Computed values

Formula; Space group; Case; Method; Volume [Å³/atom]; experimental value
BaLi2SiS4; I-42m, No. 121; -; PBEsol; 21.3; -
Cd3SSe2; P3m1, No. 156; +1.2% uniaxial strain along [0001]; PBEsol; 27.0; -
8H-ZnS; -; -; HSE06; 20.0; volume 19.71 Å³/atom (8-layer polytype, diffraction)
ordered Mg0.75Zn0.25Se; Amm2, No. 38; -2% biaxial strain in the (010) plane; optPBE-vdW; 26.8; -